First-principles data

B2 Dy2 Na2 O10 Te1 (space group P2$_{1}$/c) / DFT (r2SCAN) / root-mean-square displacement of Na along one axis at 0 K 0.070 Å / root-mean-square displacement of Dy along one axis at 0 K 0.030 Å / root-mean-square displacement of B along one axis at 0 K 0.052 Å / root-mean-square displacement of Te along one axis at 0 K 0.029 Å / root-mean-square displacement of O along one axis at 0 K 0.056 Å
Ca1 F6 K2 Sr1 (space group P2$_{1}$/c) / DFT (r2SCAN) / Bader partial charge averaged over K sites 0.89 e / Bader partial charge averaged over Sr sites 1.70 e / Bader partial charge averaged over Ca sites 1.67 e / Bader partial charge averaged over F sites -0.86 e
MgCdSe2 (space group P3m1), Al on Mg's site, in the growth that favours it most / r2SCAN+rVV10 with HSE06 band edges / E$_{form}$ (E$_{F}$ at midgap) -0.29 eV
Ba2 N1 O3 P1 (space group Pnma), n-type conduction / r2SCAN + spin-orbit coupling / thermopower at 900 K for a doping level of 1e+18 cm⁻³ -734 μV/K / thermopower at 900 K for a doping level of 1e+19 cm⁻³ -535 μV/K / thermopower at 900 K for a doping level of 1e+20 cm⁻³ -338 μV/K / thermopower at 900 K for a doping level of 1e+21 cm⁻³ -151 μV/K
β-gallium(II) sulfide (space group P6$_{3}$/mmc) / r2SCAN+rVV10 / stiffness matrix element C$_{11}$ 125 GPa / stiffness matrix element C$_{12}$ 34.3 GPa / stiffness matrix element C$_{13}$ 11.1 GPa / stiffness matrix element C$_{33}$ 31.9 GPa / stiffness matrix element C$_{44}$ 9.5 GPa; vs measured: C11 = 155 GPa (β, neutron scattering), C12 = 33 GPa, C13 = 15 GPa (295 K, ultrasound), C33 = 35.8 GPa (β, single crystal, Brillouin scattering), C44 = 8 GPa (295 K, ultrasound)
silicon, arsenic on a lattice site / hybrid DFT (HSE06) (remark: shallow levels aren't counted) / only thermodynamically stable charge state 1 e
C$_{8}$H$_{22}$N$_{8}$NiO$_{10}$ (space group P-1) / r2SCAN+rVV10 / stiffness matrix element C$_{45}$ 2.8 GPa / stiffness matrix element C$_{46}$ -3.4 GPa / stiffness matrix element C$_{56}$ -4.3 GPa
Ag2BiMnS4 (space group Pmn21) / DFT (r2SCAN) / mean atoms-in-molecules (AIM) basin volume for Ag 22.1 Å3 / mean atoms-in-molecules (AIM) basin volume for Bi 26.4 Å3 / mean atoms-in-molecules (AIM) basin volume for Mn 13.2 Å3 / mean atoms-in-molecules (AIM) basin volume for S 27.6 Å3
C3 Ho2 Ta2 (space group C2/m) / PBEsol+DMFT at 600 K with a fixed double counting, paramagnetic (remark: 4f levels left out; 4f moments left out) / PM-state E$_{gap}$ (DMFT) 0.0 eV / DFT+DMFT mass enhancement factor 1.03 / coefficient of the T-linear electronic heat capacity per formula unit in DMFT 8.8 mJ/(mol K²) / instantaneous local moment from dynamical mean-field theory 1.617 μ_B / long-time local moment from DMFT 0.01 μ_B
Nb3Mn (space group Cmcm) / DFT (r2SCAN) / electron occupation of the 4d subshell per niobium atom 4.3 / occupied Nb 4d band centre relative to E$_{F}$ -1.89 eV / electron occupation of the 3d subshell per manganese atom 5.6 / occupied Mn 3d band centre relative to E$_{F}$ -2.40 eV
Mg$_{0.633}$Zn$_{0.367}$SiAs$_{2}$ (space group I-42d), disordered solid solution / DFT (r2SCAN) / average Mg–As bond length 2.59 Å / average Zn–As bond length 2.49 Å
Ca1 La2 O6 Sn1 (space group R-3) / hybrid DFT (HSE06) / cell volume per atom 14.6 Å³/atom